Crystal; Symmetry; System; expt.; Functional; Remark; Result
HfNiSi3; Cmmm; -; -; PET-OMat-S (machine-learned potential); -; volume 14.9 Å³ per atom
La3Re2O10; C2/m; -; -; r2SCAN; -; net moment 0.00 μB per atom
Hg2SeTe; I-42d; -; -; PET-OMat-S (machine-learned potential); without LO-TO splitting; top optical phonon 149 cm⁻¹
H5As3O10; P-1; -; -; r²SCAN+rVV10; -; "elastic constant (C45) -2.2 GPa; elastic constant (C46) -12.5 GPa; elastic constant (C56) 9.4 GPa"
Tl2V8O21; C2/m; -; -; r2SCAN; -; "energy above hull 10 meV/atom; cohesive energy 5.62 eV/atom; density 4.71 g/cm³; formation energy with spin-orbit coupling -2.347 eV/atom"
AcSnH; Cmcm; -; -; HSE06; -; calculated band gap 0.00 eV
IrAsP; P2_1/c; -; -; r2SCAN; -; "gap slope with pressure 9.4 meV/GPa; calculated gap slope with log volume -1.75 eV; calculated least direct gap slope with log volume -3.74 eV; hydrostatic bulk modulus 186 GPa"
Ca2AgGa; Amm2; -; -; r2SCAN; -; volume 26.4 Å³ per atom
CaRh2Ga3; P6/mmm; -; -; r2SCAN; -; "interband ε2 (3 eV) 8.2; interband ε2 (5 eV) 6.1"
BaSrMgAsP; Cmc21; -; -; r²SCAN and r²SCAN+rVV10; signs depend on the cell's orientation; "electrons' part of the Pockels coefficient (r33) 1.48 pm/V; electrons' part of the Pockels coefficient (r42) -0.52 pm/V; electrons' part of the Pockels coefficient (r23) -0.52 pm/V; electrons' part of the Pockels coefficient (r13) -0.12 pm/V; electrons' part of the Pockels coefficient (r51) -0.12 pm/V"
SiO2; Ibam; -; "SiO2 (P42/mnm): optical gap = 8.75 eV (single crystal, 290 K, optical absorption threshold); SiO2 (phase not stated): band gap = 9.0 eV (300 K)"; HSE06; -; "calculated least direct gap 7.82 eV; calculated band gap with spin-orbit coupling 7.62 eV"
Ti5TaZn4; P4/mmm; -; -; r2SCAN; -; "field gradient Vzz (Ta) 16.4 ×10²¹ V/m²; field gradient's asymmetry (Ta) 0.00; quadrupole coupling size (Ta) 1259 MHz; highest NQR line (Ta) 270 MHz"
K2NaInCl4; P2/m; -; -; r²SCAN+rVV10; -; "quadrupole coupling size (In) 26.1 MHz; highest NQR line (In) 4.30 MHz"
InMoOF2; P4/mmm; -; -; r²SCAN+U; -; "electron mass (in the ab plane) 0.63 m_e; electron mass (along c) 0.21 m_e"
BaPbZn2F8; I-4; -; -; r2SCAN; -; "electron density of states mass 0.79 m_e; effective density of conduction states at 300 K 1.8e+19 per cm³; distance to the next conduction band 1.21 eV; hole mass 3.8 m_e; hole density of states mass 10 m_e; effective density of valence states at 300 K 8.1e+20 per cm³"
Hg3Sb2At2; P-1; -; -; r²SCAN+rVV10; -; "calculated least direct gap 1.08 eV; calculated band gap with spin-orbit coupling 0.35 eV; calculated least direct gap with spin-orbit coupling 1.04 eV"
Zr2NiCu; P2_1/m; (10-1)-oriented surface, non-spin-polarized; -; r2SCAN; -; surface energy 1.59 J/m²
La2O3; R-3c; -; "La2O3 (C-form, Ia-3): optical gap = 5.6 eV (film, onset of strong absorption, UV absorption edge); La2O3 (P-3m1): band gap = 6.0 eV (indirect, approximate)"; HSE06; -; "calculated least direct gap 5.48 eV; calculated band gap with spin-orbit coupling 5.15 eV"
K2SbF6; P4_2/mnm; -; -; r2SCAN; -; "energy above hull 113 meV/atom; cohesive energy 3.76 eV/atom; density 2.94 g/cm³; formation energy with spin-orbit coupling -2.698 eV/atom"
Nb6FeGa2; P-62m; -; -; r2SCAN; -; "Curie temperature 99 K; mean field temperature 142 K; Curie Weiss temperature 142 K; magnon bandwidth 145 meV"
C21H13N3O2; P-1; -; -; HSE06; -; calculated band gap 2.68 eV
Cd3O2S; Cc; positive charge carriers (holes); -; r²SCAN + spin-orbit coupling; The undoped crystal's own electrons and holes change the coefficient by 10 μV/K or more up to 10¹⁹ per cm³ at 600 K and up to 10²⁰ at 900 K, and the second set's often at heavier doping and lower temperature too. Those values, of which some even have their sign reversed, hang on the gap, and on giving electrons and holes the same relaxation time. r2SCAN usually makes a gap too narrow. HSE06 gives these bands a gap of 1.14 eV; "highest power factor over relaxation time (300 K) 12 ×10¹⁰ W/(m K² s); highest power factor over relaxation time (600 K) 32 ×10¹⁰ W/(m K² s); highest power factor over relaxation time (900 K) 44 ×10¹⁰ W/(m K² s)"
GaRhMoO6; P4_2nm; -; -; r2SCAN; -; "bulk over shear modulus 2.64; longitudinal sound speed 7.34 km/s; transverse sound speed 3.68 km/s; mean sound speed 4.13 km/s; Debye temperature 560 K; minimum lattice thermal conductivity 1.7 W/(m K)"
ScMg2Ag2; Cmmm; -; -; r2SCAN; -; "mean Bader basin volume (Sc) 11.8 Å³; mean Bader basin volume (Mg) 14.2 Å³; mean Bader basin volume (Ag) 31.8 Å³"